compound; space group; case; method; average volume per atom [Å³ per atom]; lab value
tetragonal ZrWN; #129; -; SevenNet-l3i5 (machine-learned potential); 14.5; -
tetragonal PbEu₂SnTe₄; #123; -; r2SCAN+rVV10; 34.0; -
cubic Ho₄OsCu₃; #229; -; r2SCAN meta-GGA; 19.8; -
hexagonal CsAlSi; #194; -; r2SCAN+rVV10; 32.2; -
orthorhombic Y₃Mg₃Co₄; #38; -; r2SCAN meta-GGA; 20.3; -
trigonal RuVN; #156; -; r2SCAN+rVV10; 10.5; -
hexagonal BN; #187; -; r2SCAN meta-GGA; 10.2; BN (F-43m): volume 5.91 Å³/atom (diffraction)
tetragonal B₂NP; #115; ε_[001] = +4.5%, uniaxial; r2SCAN meta-GGA; 9.0; -
AuBe5-type ZrNi₅; #216; -; DFT (PBE); 12.6; -
Ti₂InC MAX phase; -; -; r2SCAN meta-GGA; 15.1; -
tetragonal Be₂B₃P₇O₂₄; #81; -; r2SCAN+rVV10; 13.8; -
hexagonal LaTc₃Si₂; #191; -; r2SCAN meta-GGA; 17.3; -